## CuFeCoGe2 (alloy, Pmma, 10 atoms per cell, 295 K, powder X-ray diffraction)
Lab-measured results
unit cell volume: 131.8 Å³

## MgPb2TeO6 (cubic, Fm-3m, 40 atoms per cell)
Lab-measured results
unit cell volume: 510.1 Å³

## Ce(OH)3 (P63/m, Z = 2, diffraction structure determination)
Lab-measured results
unit cell volume: 138.8 Å³

## Cu2Se (high-temperature cubic, Fm-3m, 12 atoms per cell, 443 K)
Lab-measured results
unit cell volume: 199.2 Å³

## Ca3VN3 (Cmcm, 28 atoms per cell, diffraction)
Lab-measured results
unit cell volume: 448.6 Å³

## Pr2O2S (P-3m1, 5 atoms per cell, powder, XRD pattern fitting)
Lab-measured results
unit cell volume: 92.54 Å³

## C12H24INaO6 (R-3, hexagonal axes, 132 atoms per cell, 293 K, diffraction)
Lab-measured results
unit cell volume: 1266 Å³

## CeIn3 (AuCu3 type, Pm-3m, 4 atoms per cell)
Lab-measured results
unit cell volume: 102.5 Å³

## Na2Er2B2TeO10 (P21/c, Z = 2, 293 K, diffraction)
Lab-measured results
unit cell volume: 405.8 Å³

## PH4I (tetragonal, P4/nmm, 12 atoms per cell)
Lab-measured results
unit cell volume: 186.8 Å³

## Ti3Bi4O12 (Fmmm, Z = 4, diffraction)
Lab-measured results
unit cell volume: 967.9 Å³

## CoC6O8N10H16 (P-1, Z = 1, 193 K, diffraction)
Lab-measured results
unit cell volume: 359.2 Å³